composition	unit cell volume (lab-measured) [Å³]
TbO2 (Fm-3m, 12 atoms per cell, diffraction)	142.2
Bi2YO4Cl (P4/mmm, Z = 1, synchrotron powder XRD)	131.7
TiRu (Pm-3m, 2 atoms per cell)	28.65
Ti (hcp, P63/mmc, 2 atoms per cell, 293 K, derived from rounded cell volume and c/a)	35.35
LaFeO3 (Pnma, 20 atoms per cell, powder, X-ray diffraction)	241.8
Ti (P63/mmc, 2 atoms per cell, polycrystal, X-ray diffraction)	35.32
Nd2Zr2O7 (pyrochlore, Fd-3m, Z = 8)	1212
AuY (CsCl type, Pm-3m, 2 atoms per cell, 298 K)	45.08